* Cs3(SH)S in P21/c, No. 14, gap: G0W0: the Bethe-Salpeter equation (on r²SCAN's bands) Bethe-Salpeter binding energy E_b of the first singlet exciton 0.554 eV, energy separation from S_1 to the first bright excitonic state 204 meV, E(first non-dark singlet) − E(S_1) 39 meV, total oscillator strength per unit volume of the lowest-energy bright exciton 0.26 per nm³, oscillator strength of the first bright exciton along its strongest polarization direction 0.8 per nm³, ΔE_ST 48.0 meV
* Nb11O13 in P4/mmm, No. 123: r²SCAN incompressibility 243 GPa
* SrAlSi in P-6m2, No. 187: r²SCAN unscreened Drude plasma energy 3.73 eV, lowest principal unscreened plasma frequency 2.78 eV, lowest plasmon excitation energy 12.65 eV, solar absorptance α_s (opaque) 59 %, visible light transmittance of a 10 nm film 41 %, hyperbolic spectral bandwidth Δ(ħω) 0.09 eV
* K2AgIn3Se6 in C2/c: SCAN volume 30.3 Å^3/atom; vs lab value: volume = 29.69 Å³/atom (293 K, diffraction)